Simulation summary

Rb<sub>2</sub>P<sub>3</sub> in Fddd was studied in r²SCAN+rVV10, where its volume equals 31.3 Å³ per atom. In experiments on Rb2P3 (Fmmm), the volume is 31.77 Å³/atom (diffraction).
Electrons in BaTeS3 in Pnma was studied in HSE06 + SOC, where its Seebeck coefficient at 900 K (doping 1e+18 per cm³) equals -712 μV/K, its Seebeck coefficient at 900 K (doping 1e+19 per cm³) equals -514 μV/K, its Seebeck coefficient at 900 K (doping 1e+20 per cm³) equals -316 μV/K and its Seebeck coefficient at 900 K (doping 1e+21 per cm³) equals -132 μV/K.
Within HSE06, TiFe<sub>2</sub>Pd<sub>6</sub> in Fmmm is found to have a calculated band gap of 0.00 eV.
Na3Ca2TaS6 in C2/m was studied in r2SCAN, where its electron density of states mass equals 2.0 m_e, its effective density of conduction states at 300 K equals 7.3e+19 per cm³, its distance to the next conduction band equals 0.16 eV, its hole mass equals 1.1 m_e, its hole density of states mass equals 1.9 m_e and its effective density of valence states at 300 K equals 6.8e+19 per cm³.
Within PBEsol, KHgBiBr<sub>3</sub>Cl<sub>3</sub> in P1 (remark: doubtful: it relaxed to a cell whose proportions differ from the given one's by over 8%) is found to have a lowest optical phonon at the zone centre (negative if imaginary) of 24.01 cm⁻¹, a mean electronic relative permittivity of 3.699 and a long-wavelength refractive index (mean over directions) of 1.923.
Within r2SCAN, Fe<sub>2</sub>NiSi in I4/mmm is found to have an absorption of a small sphere in water (400 to 700 nm) of 17 μm²/μm³ and an absorption of a small sphere in water (700 to 1350 nm) of 4.7 μm²/μm³.
Within r²SCAN+rVV10 with HSE06 band edges, the cubic LiBr (100)/tetragonal CuAlSe<sub>2</sub> (110) heterojunction, fit 2 is found to have a valence offset (film less substrate) of -2.26 eV and a conduction offset (film less substrate) of 1.56 eV.
LaMgPd4Sn2 in R-3m was studied in r2SCAN, where its states at Fermi level with spin-orbit coupling equals 0.50 per eV per atom.